First-principles data

Within r²SCAN, Zr3NiPd2Zn3 (space group P-62m) is found to have a volume per atom of 17 A^3/atom. Li2TlI3 (space group P-4m2) was studied in HSE, where its volume per atom equals 35 A^3/atom. cubic perovskite KMnCl3 (-1% biaxial strain in the (111) plane) was studied in HISS, where its volume per atom equals 25 A^3/atom. Within HSE, Pt7Au (space group Fm-3m) is found to have a volume per atom of 15 A^3/atom. Within vdW-DF3-opt2, orpiment (As2S3) is found to have a volume per atom of 23 A^3/atom. Experimentally, it has a volume of 23.14 Å³/atom (diffraction). Within SOGGA, Y3IrCuNiAl3 (space group P-62m) is found to have a volume per atom of 18 A^3/atom. Within r2SCAN+rVV10, C5H9O4PS (space group Pna21) is found to have a volume per atom of 9 A^3/atom. In experiments on it, the volume is 10.00 Å³/atom (292 K, diffraction). La12Y3Sc (space group P4/mmm) was studied in r²SCAN, where its volume per atom equals 37 A^3/atom. Within GGA-PBEsol, Sr2CaB6O12 (space group R-3) is found to have a volume per atom of 12 A^3/atom. Within GGA-PBEsol, V3Co (space group Pm-3n) (-1% biaxial strain in the (110) plane) is found to have a volume per atom of 12 A^3/atom. Within r²SCAN, MnIr2 (space group Cmcm) (remark: not the ground state; doubtful) is found to have a volume per atom of 13 A^3/atom. Sc3Ni2Cu (space group P-3m1) was studied in r²SCAN, where its volume per atom equals 16 A^3/atom.